DFT results

formula & symmetry & system & functional & remark & result & experimental value \\
\hline
CaScO(BO$_3$) & Pnma & temperature: 300 K & r2SCAN & - & phonon frequency below which 50% of the heat is carried 88 cm^-1; phonon frequency below which 90% of the heat is carried 283 cm^-1 & - \\
Nb$_5$Ge$_3$ & I4/mcm & (101) face & r2SCAN & - & vacuum work function 4.02 eV & - \\
B19 AuCd & Pmma & - & r2SCAN & - & mean Bader atomic volume of gold 21.4 Å3; mean Bader atomic volume of cadmium 16.2 Å3 & - \\
Mg$_2$SnSiAs$_4$ & I$\bar{4}$ & - & r²SCAN+rVV10 & - & % change in a per 1% change in cell volume 0.30; % change in c per 1% change in cell volume 0.39 & - \\
Y$_8$C$_2$Bi$_3$Sb & Amm2 & - & HSE06 & - & enthalpy of formation -0.87 eV atom⁻¹ & - \\
Sc$_2$Au$_2$CuZnAl$_2$ & P$\bar{4}$m2 & - & PBEsol & - & lowest Γ-point phonon frequency excluding acoustic modes (imaginary reported as negative) 33.61 cm^-1; ρ$_{ph}$(300 K) in the ab plane 20.08 μΩ·cm; phonon resistivity ρ$_{ph}$ parallel to c at T = 300 K 21.42 μΩ·cm; total EPC strength λ 0.332; electron mean free path (EMFP) at 300 K 9.249 nm & - \\
Ba$_2$N$_2$At & P$\bar{1}$ & $\mathrm{Ca_{Ba}}$, 1 of 12 replaced & r2SCAN & doubtful: it includes the strain energy of another functional's geometry & substitution energy 0.58 eV & - \\
Ru$_2$AlAs & P4/mmm & - & r2SCAN & - & g(E$_F$) 0.24 per eV per atom & - \\
BaNiTe$_3$ & Pnma & - & r2SCAN & - & magnetization M 0.00 μ_B/atom & - \\
ZrNbMo & Imma & - & r2SCAN & - & mean Bader atomic volume of zirconium 16.0 Å3; mean Bader atomic volume of niobium 19.4 Å3; mean Bader atomic volume of molybdenum 22.1 Å3 & - \\
L12 FeNi$_3$ & Pm$\bar{3}$m & - & r2SCAN & - & volume 10.8 A^3/atom & volume = 11.14 Å³/atom (diffraction) \\
Ag$_3$TeSe & R32 & - & r2SCAN & - & bulk modulus K 52 GPa & - \\